Computed values

Compound	Symmetry	System	experiment	Functional	Remark	Result
GaSb₀.₆₂₅As₀.₃₇₅/indium phosphide heterojunction on a (001) In₀.₅₆₂₅Al₀.₄₃₇₅As substrate	-	-	-	HSE06 + SOC	-	conduction band lineup (second layer measured from the first layer) -0.186 eV; valence band lineup (first layer measured from the second layer) 0.904 eV; calculated bandgap of the first layer 0.636 eV; calculated bandgap of the second layer 1.355 eV
P₃Pd₄Y₂	I4̄m2, tetragonal	-	-	r2SCAN	-	electronic DOS at the Fermi energy 0.20 per eV per atom
Sr2FeO2F2	I4/mmm	-3.6% uniaxial strain along [110], other dimensions held	-	HSE06	-	maximum atom-resolved spin moment 3.543 Bohr magnetons; strain energy per atom 14.31 meV per atom; σ (uniaxial, tension positive) -8.755 GPa
diberyllium carbide (Be₂C)	Fm3̄m, cubic	interstitial H atom	-	HSE06	-	ε(+1/−1) − Ev 1.44 eV; Ec − ε(+1/−1) 0.47 eV
beta-BaHfO₈P₂	-	substitutional N impurity at the O site, site 6i at 0.18 0.82 0.33	-	r2SCAN with HSE06 band edges	The perfect crystal gains by a distortion that a defect or a carrier set off in another calculation, so it is probably unstable at 0 K, and these numbers are for the undistorted form	ε(+1/0) − Ev 1.45 eV; Ec − ε(+1/0) 4.81 eV; ε(0/−1) − Ev 2.49 eV; Ec − ε(0/−1) 3.77 eV
CaFeSiO₄·H₂O	Cc, monoclinic	-	-	r2SCAN+U	-	Si-site Vzz 1.57 ×10²¹ V/m²; ηQ(Si) 0.81
SrTa3Se6	P63/mcm	-	-	r2SCAN+rVV10	-	width of the energy range where the principal components of Re ε differ in sign 0.11 eV; interband ε2 averaged over 800–2500 nm 0.01
tetragonal zirconium monosulfide (001)/t-HfO₂(001)	-	-	-	r2SCAN+rVV10	this method failed a lab check: work of separation	ideal work of separation (W_sep) 1.84 J m-2
chalcopyrite copper thiogallate	I4̄2d, tetragonal	-1% uniaxial strain along [110]	-	HSE06	-	wavenumber of the lowest-lying optical phonon at the Brillouin zone centre (negative if imaginary) 80.40 cm^-1
O₁₂V₂Y₅	C2/m, monoclinic	-	-	r2SCAN+U	-	distance between the nearest vanadium and oxygen atoms 1.84 angstrom; distance between the nearest yttrium and oxygen atoms 2.27 angstrom
C₄Si₃Ti	Pmm2, orthorhombic	-	-	r2SCAN	-	wavenumber of the lowest-lying optical phonon at the Brillouin zone centre (negative if imaginary) 204.2 cm^-1; ⟨ε∞⟩ 9.167; n_avg (long-wavelength limit, mean over directions) 3.028
AuCuI₄RbTl	C2, monoclinic	+0.5% uniaxial strain along [100]	-	HSE06	-	wavenumber of the lowest-lying optical phonon at the Brillouin zone centre (negative if imaginary) 18.88 cm^-1
Co₇Ti₂	Fmmm, orthorhombic	(100) facet	-	r2SCAN	-	E_vac − EF 4.36 eV
C₈H₈O₁₄P₂Sn₄	P2₁/c, monoclinic	-	-	HSE06	-	calculated Eg (direct) 3.70 eV; calculated band gap with SOC 3.66 eV; calculated lowest direct energy gap with spin–orbit effects 3.70 eV
trigonal titanium ditelluride (0001)/tetragonal InGaSb₂(100) [zincblende (110)]	-	-	-	r2SCAN+rVV10	-	shortest nearest-neighbor distance across the interface 3.37 angstrom; interface dipole (ID) 0.32 eV
TiAu4In	Pmmm	-	-	r2SCAN	-	average QTAIM charge of Ti 1.56 e; average QTAIM charge of Au -0.61 e; average QTAIM charge of In 0.89 e
ordered AgAlSe₀.₅S₁.₅	C2, monoclinic	missing Ag atom	-	r2SCAN with HSE06 band edges	further charges may be stable	ε(0/−1) − Ev 0.47 eV; Ec − ε(0/−1) 2.44 eV
Ni₈PtY₃	R3m, rhombohedral	-	-	r2SCAN	-	total spin magnetic moment with spin-orbit coupling 1.56 μB per formula unit
Pd₂RuSi₅Ti	P3m1, trigonal	-	-	PET-OMat-S (machine-learned potential)	-	Voigt–Reuss–Hill shear modulus 31.73 GPa; VRH Young's modulus 88.80 GPa; elastic stiffness constant C11 190.6 GPa; elastic stiffness constant C12 118.0 GPa; elastic stiffness constant C13 130.1 GPa; elastic stiffness constant C33 183.5 GPa
MoN₃Y	C2/c, monoclinic	-	-	r2SCAN	-	shear elastic modulus 43 GPa; Young's modulus E 105 GPa
Sr6MgCu22	Fm-3m	-	-	r2SCAN	the magnetic order is undecided	largest atomic magnetic moment 0.02 Bohr magnetons; saturation magnetisation μ_0M_s 0.02 T; unsigned degree of spin polarisation at EF 5 %
Sr3Sc4O9	R3	-	-	r2SCAN	-	low-frequency dielectric constant 31.8
AgCsCu₂I₄	I222, orthorhombic	-	-	r2SCAN+rVV10	-	E_form -0.54 eV per atom
Rb2KInF6	Fm-3m	-	-	r2SCAN	-	5p-projected electron count per In site in the occupied bands 0.5; normalized first moment of the occupied In 5p projected density of states about the VBM -1.86 eV; 2p-projected electron count per F site in the occupied bands 5.7; normalized first moment of the occupied F 2p projected density of states about the VBM -0.80 eV
O₆RuSrTe	P312, trigonal	-	-	LDA	-	maximum atom-resolved spin moment 1.399 Bohr magnetons
aluminium antimonide (AlSb)	-	-	band gap = 1.6 eV	HSE06	-	calculated band-gap energy 1.78 eV
CrTiO4	P2/c	-	-	r2SCAN+U	-	μ_Cr 1.75 Bohr magnetons; μ_Ti 0.07 Bohr magnetons
AlIrBr6	C2	at 300 K	-	r2SCAN+rVV10	-	lattice thermal conductivity κL 4.6 W m-1 K-1; isotopically pure lattice thermal conductivity 4.6 W m-1 K-1; lattice thermal conductivity at a crystallite size of 100 nm 2.9 W m-1 K-1; lattice contribution to the thermal diffusivity 3.1 mm²/s; isochoric heat capacity Cv 1.48 MJ/(m³ K); anharmonic phonon linewidth as a percentage of phonon frequency (weighted by heat capacity) 0.96
Pt2Si on Si(110), with segregated Se	-	-	-	r2SCAN with HSE06 band edges	this method failed its lab check	Ec − EF at the interface 0.34 eV; EF − Ev at the interface 0.78 eV
H₄Mg₂Os	Cmcm, orthorhombic	-	-	G0W0 from HSE06	-	minimum direct energy gap Eg from HSE06-based G₀W₀ 3.29 eV
C₁₃H₁₀BrClN₂PdS	P1̄, triclinic	-	-	r2SCAN+rVV10	-	S-site Vzz -21.0 ×10²¹ V/m²; ηQ(S) 0.69; magnitude of e²qQ/h at the S site 35.3 MHz; highest pure quadrupole resonance frequency of sulfur 19.0 MHz; Br-site Vzz 32.7 ×10²¹ V/m²; ηQ(Br) 0.35
HfNbRuCu	Pmmm	-	-	optB88-vdW	-	density of states within about 0.2 eV of the Fermi energy 0.626 states/eV per atom; mean Fermi speed 4.570 10⁵ m/s